Computed values

gamma-CuCl
functional: DFT-PBEsol
formation energy: -0.41 eV/atom
observed: formation enthalpy -137.2 kJ/mol, or -0.711 eV/atom

Nb2Mn5O12 [R-3]
functional: DFT-r2SCAN
largest atomic moment: 4.10 μB
magnetisation: 0.51 T

Ga3CuPt [P3m1]
functional: r²SCAN+rVV10
magnetic moment: 0.00 μB/atom

SbAsP2Se6 [P1]
functional: r²SCAN+rVV10
magnetic moment: 0.00 μB/atom

Cs2CN2 [C2/m]
functional: DFT-r2SCAN
density: 4.20 g/cm³
cohesive energy: 4.27 eV/atom

AlAs with Be impurities at 10^17.2 cm⁻³, grown at 900 °C under conditions corresponding to 0.1 on a scale from anion-poor (0) to anion-rich (1)
functional: VASP (PBEsol)
remark: in holes, at the solubility limit
log10 of the doping limit per cm³: 19.15

ZnO
functional: DFT-PBEsol
volume: 11.9 Å³/atom
observed: volume 11.90 Å³/atom (293 K, diffraction)

GaIn2Sb3 [I-4m2]
functional: DFT-PBE
volume: 34.3 Å³/atom

Ta2Te [P4/nmm]
functional: PBEsol with the coupling to phonons
Sommerfeld coefficient γ: 12.69 mJ/(mol K²)

CdBaSbH [P3m1], start: r²SCAN
functional: G0W0 from r²SCAN
least direct gap by G0W0 from r2SCAN: 1.81 eV
excess of the least direct gap over the band gap by G0W0 from r2SCAN: 0.05 eV

YSbO4 [P2/c]
functional: DFT-HSE06
calculated least direct gap: 4.43 eV

WVN2 [Imm2]
functional: DFT-r2SCAN
transverse speed of sound in a polycrystal: 4.608 km/s
elastic Debye temperature: 721.1 K

NiAs-type LaI
functional: MACE-MPA-0 (machine-learned potential)
volume: 33.4 Å³/atom
observed: volume 32.46 Å³/atom (diffraction)

Ag2YBiS4 [R-3m]
functional: DFT-PBE
calculated band gap: 0.82 eV

SnAuRbPo3 [P4cc]
functional: DFT-HSE06
calculated band gap: 1.00 eV

Li4MgN2 [I41/amd]
functional: DFT-r2SCAN
volume: 11.0 Å³/atom

SnCuY [P6_3/mmc]
functional: DFT-r2SCAN
density: 6.87 g/cm³
cohesive energy: 4.39 eV/atom
states at Fermi level: 0.28 per eV per atom

H8Si7O3F6 [P1]
functional: DFT-HSE06
calculated least direct gap: 4.09 eV

NbCoP2 [P-6m2]
functional: DFT-PBEsol
calculated band gap: 0.00 eV

GeHf2O6 [C222], +0.5% biaxial strain in the (100) plane
functional: DFT-PBEsol
calculated band gap: 4.39 eV

AlB3N4 [P-43m]
functional: DFT-PBE
electron effective mass: 0.41 m_e

MoS2 [C2/m]
functional: vdW-DF-cx
magnetic moment: 0.00 μB/atom

PtLa2Si2 [Cmcm]
functional: the RPA on formation and cohesion (on PBEsol's orbitals)
formation energy by the RPA: -0.93 eV per atom

wurtzite BeTe
functional: GW (G0W0 from PBEsol)
calculated smallest direct gap: 3.771 eV
observed: BeTe (F-43m): smallest direct gap 4.2 eV

Ga2GeSe2 [P3m1]
functional: DFT-HSE06
calculated least direct gap: 1.05 eV

CdCs2Te2 [Ibam]
functional: r²SCAN+rVV10
volume: 44.9 Å³/atom

LaSBr [P4/nmm]
functional: optB88-vdW
volume: 26.5 Å³/atom

CuLa7 [P-6m2]
functional: DFT-r2SCAN
calculated band gap: 0.00 eV

AgNiTi4 [P4/mmm]
functional: DFT-r2SCAN
volume: 15.8 Å³/atom

W3MoS2Se6 [P3m1], I substituting for S (next to 3 Mo), 1 in 6
functional: DFT-r2SCAN
remark: doubtful: it includes the strain energy of another functional's geometry
substitution energy: 2.00 eV

ZnAuCuPd [Pmmm]
functional: phonons alone in PBEsol, at 300 K
mean free path of electrons at 300 K: 31.5 nm

CuMgGe3As5 [P1]
functional: DFT-r2SCAN
formation energy: -0.17 eV/atom